DFT results

LuLaSe2 (R-3m, no. 166)
functional: r2SCAN
bulk modulus B_0: 79 GPa

TaCu2Ga (Fm-3m)
functional: LDA
bulk modulus B_0: 192 GPa

GaYN2 (P-4m2, no. 115)
functional: PBEsol
bulk modulus B_0: 138 GPa

ScPtGa4 (Cmcm), no spin
functional: r2SCAN
bulk modulus B_0: 107 GPa

monoclinic ZnSiO3 pyroxene
functional: r2SCAN
bulk modulus B_0: 87 GPa
lab value: bulk modulus = 73.9 GPa (single crystal, single-crystal X-ray P-V data to 1.92 GPa)

Li2Si2O5 (Ccc2, no. 37)
functional: r2SCAN
bulk modulus B_0: 83 GPa

NbP (I4_1md, no. 109), at 3 GPa
functional: PET-OMAD-S (machine-learned potential)
bulk modulus B_0: 190 GPa
lab value: NbP (I41md) at ambient pressure: bulk modulus = 207 GPa (synchrotron XRD in a diamond anvil cell)

KBa3 (Fm-3m)
functional: PBEsol
bulk modulus B_0: 7 GPa

PtIrSi2 (P2_1/m, no. 11)
functional: SevenNet-l3i5 (machine-learned potential)
bulk modulus B_0: 178 GPa

Cs2RbAuGe4 (Pmn21)
functional: r2SCAN+rVV10
bulk modulus B_0: 21 GPa

GeCoSi (F-43m, no. 216)
functional: PBEsol
bulk modulus B_0: 156 GPa

LuSmO3 (P6_3cm, no. 185)
functional: r2SCAN
bulk modulus B_0: 148 GPa

CaNaSb (P6_3/mmc, no. 194)
functional: r2SCAN+rVV10
bulk modulus B_0: 35 GPa

CaLi (Pm-3m)
functional: PBE
bulk modulus B_0: 17 GPa

chalcopyrite GaAgSe2
functional: LDA
bulk modulus B_0: 67 GPa
lab value: bulk modulus = 59.8 GPa (chalcopyrite)

WMnCo2 (Fm-3m)
functional: r2SCAN
bulk modulus B_0: 228 GPa